Simulation summary

At the SOGGA level, In3GaPSb3 in No. 6 ([001], [010] shear strain component = +4.5%) shows a lowest optical phonon at the zone centre (negative if imaginary) of 22.90 cm⁻¹.
According to DFT-PBEsol, rock-salt CaO in Fm-3m (+2% biaxial strain in the (110) plane) has a lowest optical phonon at the zone centre (negative if imaginary) of 227.3 cm⁻¹.
At the DFT-r2SCAN level, ZrFeRh4Zn2 in No. 123 shows a shear modulus of 86.8 GPa, a Young's modulus of 227 GPa, a Poisson ratio of 0.31, a density of 10 g/cm³, a hydrostatic bulk modulus of 199 GPa and a universal anisotropy index of 0.24.
According to DFT-r2SCAN, the (0 1 0) face of NaSmGeO4 in No. 62 has a surface energy of 1.0 J/m2.
At the r2SCAN with HSE06 band edges level, Li on Ca's site in beta-Ca2SiO4 in P21/c (site 4e at 0.3 0.66 0.57, in the growth that favours it most) (remark: further charges may be stable) shows a formation energy with Fermi level at valence band top (charge +1) of 2.12 eV, a formation energy with Fermi level at valence band top (charge 0) of 1.41 eV and a formation energy with Fermi level at valence band top (charge -1) of 2.90 eV.
Experiment gives BaZnAsF (P4/nmm) a bulk modulus of 56 GPa (powder, synchrotron XRD in a diamond anvil cell to 17.5 GPa). According to DFT-r2SCAN, BaZnAsF in No. 129 has a shear modulus of 31.1 GPa, a Young's modulus of 78.7 GPa, a Poisson ratio of 0.26, a density of 5.75 g/cm³, a hydrostatic bulk modulus of 54.9 GPa and a universal anisotropy index of 0.31.
According to DFT-r2SCAN, ZrTiSnO6 in No. 102 (remark: signs depend on the cell's orientation) has a piezoelectric stress coefficient (e15) of -0.20 C/m², a piezoelectric stress coefficient (e31) of -0.56 C/m² and a piezoelectric stress coefficient (e33) of -0.25 C/m².
According to r2SCAN+rVV10 and r2SCAN, GeP2Se6 in No. 146 (remark: signs depend on the cell's orientation) has a piezoelectric stress coefficient (e11) of 0.03 C/m², a piezoelectric stress coefficient (e14) of -0.08 C/m², a piezoelectric stress coefficient (e15) of 0.06 C/m², a piezoelectric stress coefficient (e22) of -0.18 C/m², a piezoelectric stress coefficient (e31) of -0.02 C/m² and a piezoelectric stress coefficient (e33) of 0.04 C/m².